At the GW (G₀W₀@r2SCAN) level, Ca₂ZrGeN₄ (P2/m, #10) (at 4 GPa) shows a computed band gap of 1.7 eV.
In the lab, Mg3Sb2 (P-3m1) shows a band gap of 0.82 eV (hexagonal). According to HSE06, trigonal Mg₃Sb₂ (geometry optimized at the r²SCAN+rVV10 level) has a computed band gap of 0.6 eV.
As measured, SiSe2 (phase not stated) has a band gap of 2.4 eV. According to HISS, SiSe2 (P63/mmc) has a computed band gap of 0.0 eV.
At the GGA-PBEsol level, Sr₂ScZrO₆(010) (P2₁/c, #14) (film 11.6 angstroms in thickness) shows a computed band gap of 0.0 eV.
Measurements on LaTiO3 (Pnma) find a band gap of 0.1 eV (300 K, optical conductivity). According to GW (G₀W₀@HSE06), perovskite LaTiO₃ (Pnma, #62) has a computed band gap of 2.1 eV.
When unstrained ZrAs (P63/mmc) is measured, the band gap is 0 eV (metallic, no gap). At the r²SCAN level, TiP-type ZrAs (applied [11-20]–[0001] shear of +3.6%) shows a computed band gap of 0.0 eV.
According to HSE06, ordered ZrTa₁.₅Nb₀.₅N (P4mm, #99) ((001) in-plane biaxial strain of -0.8%) has a computed band gap of 0.0 eV.
At the HSE06 level, RhRu₆Pt (P-6m2, #187) shows a computed band gap of 0.0 eV.